Na2PbTeO6 (Pnn2) | r2SCAN meta-GGA | electron mass (along c) 0.38 m_e | electron mass (along a) 0.39 m_e | electron mass (along b) 0.51 m_e
rhombohedral Sc₃TaS₇ (R3̄, #148) | r2SCAN meta-GGA | magnetic moment 0.0 μB/atom
Pmn21 Cu2MgSiS4(010) on C2/c BiVO4(110) | r2SCAN+rVV10 | work of separation 0.39 J/m² | shortest distance across 1.99 Å | interface dipole 0.60 eV
langasite Ba₃Fe₃TaSi₂O₁₄ | HSE06 hybrid DFT | calculated least direct gap 4.28 eV | calculated band gap with spin-orbit coupling 4.09 eV
tetragonal Nb₃Si₂ (P4/mbm, #127) | r2SCAN meta-GGA | density of states within about 0.2 eV of the Fermi level 0.640 states/eV per atom | shear modulus (Hill average) 122.7 GPa | Young's modulus (Hill average) 306.4 GPa | elastic constant C11 370.1 GPa | elastic constant C12 137.9 GPa | elastic constant C13 126.9 GPa
rhombohedral LaPt₁₂B₆ (R3̄m, #166) | DFT (PBEsol) | bulk modulus 163 GPa
monoclinic Ag₂GeSeS₂ (Cc, #9) | r2SCAN meta-GGA | volume 23 Å³/atom
(110)-oriented cubic Cu₆SnWSe₈ surface (F4̄3m, #216), top layer a half layer of Cu₄Se₄, then Cu₂SnWSe₄ | r2SCAN meta-GGA | tensile surface stress averaged over directions 0.0 N/m
monoclinic B₄C (Cm, #8), Hᵢ defect, in the growth that favours it most | r2SCAN with HSE06 band edges | formation energy with Fermi level at valence band top (charge +1) 0.52 eV | formation energy with Fermi level at valence band top (charge 0) 3.51 eV | formation energy with Fermi level at valence band top (charge -1) 5.23 eV
Sr2Rh12P7 (P-3) | r2SCAN meta-GGA | colour CIELAB (L*) 77 | colour CIELAB (a*) 1 | colour CIELAB (b*) 0.00 | colour CIELAB (C*) 1
TiGeO3 (I4/m) | r2SCAN+U+rVV10 | nearest neighbours (Ti–O) 1.79 Å | nearest neighbours (Ge–O) 1.85 Å
orthorhombic BaZnZr₂N₄ (Cmcm, #63), holes | r2SCAN with spin–orbit coupling (remark: The undoped crystal's own electrons and holes change the coefficient by 10 μV/K or more up to 10¹⁹ per cm³ at 900 K, and the second set's often at heavier doping and lower temperature too. Those values hang on the gap, and on giving electrons and holes the same relaxation time. r2SCAN usually makes a gap too narrow. HSE06 gives these bands a gap of 1.49 eV) | Seebeck coefficient at 600 K (doping 1e+18 per cm³) 706 μV/K | Seebeck coefficient at 600 K (doping 1e+19 per cm³) 510 μV/K | Seebeck coefficient at 600 K (doping 1e+20 per cm³) 314 μV/K | Seebeck coefficient at 600 K (doping 1e+21 per cm³) 134 μV/K
rhombohedral RbInAl₂Cl₈ (R3̄, #148) | r2SCAN+rVV10 | volume 29 Å³/atom
TaZn2Ga (P4/mmm) | r2SCAN meta-GGA | mean interband ε2 from 800 to 2500 nm 12
Cu2P (Fm-3m) | revTPSS | formation energy 0.0 eV/atom
tetragonal Li₂InBr₃ (P4̄m2, #115) | r2SCAN meta-GGA | r2SCAN gap without the coupling 3.19 eV
orthorhombic Rb₂MoO₂F₄ (Cmc2₁, #36) | r2SCAN meta-GGA | quadrupole coupling size (O) 3.57 MHz | highest NQR line (O) 1.05 MHz
monoclinic Cd₃Zn₅S₂Te₆ (Cm, #8), V_{Cd}[0] defect (next to 4 Te), 32-atom cell | HSE06 hybrid DFT (remark: doubtful: the run may have ended in a false, metastable or unconverged electronic or spin state) | calculated widest gap near the Fermi level 1.030 eV | calculated gap between filled and empty levels 0.000 eV
trigonal Mg₂TeS (P3m1, #156), Dy_{Mg} defect, site 1a at 0 0 0 | r2SCAN+rVV10 with HSE06 band edges (remark: further charges may be stable) | zero phonon line (hole capture at charge 0) 2.25 eV | relaxation energy (hole capture at charge 0) 0.49 eV | mean phonon energy (hole capture at charge 0) 30 meV | lower bound on the Huang Rhys factor (hole capture at charge 0) 16.5 | classical barrier to nonradiative capture (hole capture at charge 0) 1.58 eV | emission peak if radiative (hole capture at charge 0) 1.76 eV
hexagonal Zr₂NS (P6₃/mmc, #194) | DFT (PBEsol) | lowest optical phonon at the zone centre (negative if imaginary) 105.7 cm⁻¹ | resistivity from phonons at 300 K (in the basal plane) 16.24 μΩ cm | resistivity from phonons at 300 K (along c) 37.71 μΩ cm | electron-phonon coupling constant λ 0.513 | electrons' mean free path at 300 K 6.075 nm
hexagonal SiO₂ (P6₃22, #182), -0.8% uniaxial strain along [11-20] | r2SCAN meta-GGA | volume 16 Å³/atom [lab value: unstrained SiO2 (P3221): volume 12.57 Å³/atom (diffraction)]
orthorhombic Fe₂RhPd₂Pt (Pmc2₁, #26) | r2SCAN meta-GGA | electrons per atom (filled shells, Fe 3d) 6.4 | band centre from the Fermi level (filled shells, Fe 3d) -3.87 eV | electrons per atom (filled shells, Rh 4d) 8.3 | band centre from the Fermi level (filled shells, Rh 4d) -2.66 eV | electrons per atom (filled shells, Pd 4d) 9.3 | band centre from the Fermi level (filled shells, Pd 4d) -3.17 eV
tetragonal NiAgIn₄ (P4/nbm, #125), 1 + 1 superlattice | HSE06 hybrid DFT (remark: doubtful: it includes the strain energy of another functional's geometry) | formation energy -0.1 eV/atom
TlAgMgF6 (P42nm) | r2SCAN meta-GGA | electrons per atom (filled shells, Tl 6s) 0.6 | band centre from the valence band top (filled shells, Tl 6s) -7.24 eV | electrons per atom (filled shells, Tl 6p) 0.5 | band centre from the valence band top (filled shells, Tl 6p) -5.07 eV | electrons per atom (filled shells, Ag 4d) 9.9 | band centre from the valence band top (filled shells, Ag 4d) -0.81 eV